Within r2SCAN, the Be4BaSi3(103) surface [P4/mmm] (remark: perhaps lowered by a distortion) is found to have a specific surface energy of 0.6 J m-2. fcc Ca [Fm-3m] (+2% biaxial strain in the (111) plane) was studied in PBE+D4, where its DOS within ~0.2 eV of E_F equals 1.282 states/eV per atom, its mean Fermi speed equals 3.879 10⁵ m/s, its c-axis Drude plasma frequency equals 3.709 eV, its orientationally averaged ρλ figure of merit equals 14.44 10⁻¹⁶ Ω m², its product of resistivity and electron mean free path in the ab plane equals 13.40 10⁻¹⁶ Ω m² and its ρλ along the c-axis equals 17.09 10⁻¹⁶ Ω m². Ni7O8 [Fm-3m] was studied in HSE06, where its largest atomic magnetic moment equals 1.68 Bohr magnetons, its magnetisation μ_0M equals 0.00 T and its magnetic energy difference ΔE = E_other − E_FM (lowest-energy other order) equals -101 meV per magnetic atom. Within PBE, barium monogermanide [Cmcm] is found to have a D_calc of 5.20 g/cm3, a ΔE vs. competing phases of -34 meV atom⁻¹, a cohesive energy of 3.42 eV atom⁻¹ and a DOS at the Fermi level of 0.315 per eV per atom. rock-salt barium sulfide (2 GPa) was studied in PBEsol, where its ν_VRH equals 0.283, its polycrystalline P-wave velocity equals 4.498 km/s, its v_t (polycrystal) equals 2.475 km/s and its θ_D from the mean sound velocity equals 262.4 K. Within r2SCAN+rVV10, CsLuS2 [P63/mmc] is found to have a V/N of 27 A^3/atom. H2SO4 [C2/c] was studied in r2SCAN+D4, where its V/N equals 11 A^3/atom. Experiment gives it a volume of 11.15 Å³/atom (diffraction). Within r2SCAN, MnMg2H7 [Pmn21] is found to have a net magnetization of 0.0 Bohr magnetons per atom. GdPtBi [P42/mmc] was studied in PBEsol, where its formation energy equals -0.7 eV atom⁻¹. NiCa4O6 [R-3c] was studied in a learned potential, Reuss's bound at 300 K, on a structure that the potential relaxed and DFT didn't, where its K_R (300 K, MLIP) equals 117 GPa. Cs2UO4 [I4/mmm] was studied in r2SCAN, where its high-frequency dielectric constant equals 3.80, its lowest zone-center optical phonon frequency equals 67 1/cm, its highest optical phonon frequency for q → 0 including the nonanalytic term equals 757 1/cm and its average polar-mode frequency ⟨ω⟩ equals 158 1/cm. Within r2SCAN, from the optical spectrum, PdSr3Ba [Pm-3m] is found to have a plasma frequency of the conduction electrons of 2.65 eV. Within PET-OMat-S+D3(BJ) (machine-learned potential), wurtzite GaP [P63mc] is found to have a softest optical mode frequency at q = 0 (negative if unstable) of 67.06 1/cm. SnIrY [P-62m] was studied in r2SCAN, where its D_calc equals 10.49 g/cm3, its cohesive energy equals 5.74 eV atom⁻¹ and its DOS at the Fermi level equals 0.794 per eV per atom. Within r2SCAN, Be2LiBO4 [I-42m] is found to have a net magnetization of 0.0 Bohr magnetons per atom. TiHf2SiO8 [I-4m2] (under +2.4% shear between [110] and [001]) was studied in PBEsol, where its total (electronic + ionic) dielectric constant equals 17. Within r2SCAN, B2 RuTi is found to have a DOS within ~0.2 eV of E_F of 0.240 states/eV per atom, a mean Fermi speed of 6.701 10⁵ m/s, a direction-averaged ω_p of 4.706 eV and an orientationally averaged ρλ figure of merit of 16.60 10⁻¹⁶ Ω m². Within r2SCAN, YbBa3B8S16 [P422] is found to have a net magnetization of 0.0 Bohr magnetons per atom. B2S2O9 [C2] was studied in PBE, where its D_calc equals 2.36 g/cm3, its ΔE vs. competing phases equals -41 meV atom⁻¹ and its cohesive energy equals 5.18 eV atom⁻¹. Within r2SCAN, YNpIr3In [P-3m1] is found to have a magnetic energy difference ΔE = E_other − E_FM (lowest-energy other order) of -22 meV per magnetic atom. Within r2SCAN+rVV10, thallium selenate [P-3m1] is found to have a D_calc of 7.21 g/cm3, a ΔE vs. competing phases of 7 meV atom⁻¹ and a cohesive energy of 3.61 eV atom⁻¹. In experiments on Tl2SeO4 (Pnma), the density is 7.043 g/cm³. Within PET-MAD-S 1.6 (machine-learned potential), ScLa3N [Pm-3m] is found to have a Hill-averaged shear modulus G_H of 22.65 GPa, a Young's modulus (Voigt–Reuss–Hill average) of 58.69 GPa, a C11 of 78.04 GPa, a C12 of 32.72 GPa, a C44 of 22.65 GPa and a ν_VRH of 0.295. Within r2SCAN, of the electrons alone, CuLuSe2 [P3m1] is found to have a refractive index n of 2.925 and a refractive index anisotropy (Δn) of 0.110. Within r2SCAN, Rh5V11 [P-4m2] is found to have a D_calc of 8.32 g/cm3, a ΔE vs. competing phases of 23 meV atom⁻¹, a cohesive energy of 5.27 eV atom⁻¹ and a DOS at the Fermi level of 1.01 per eV per atom.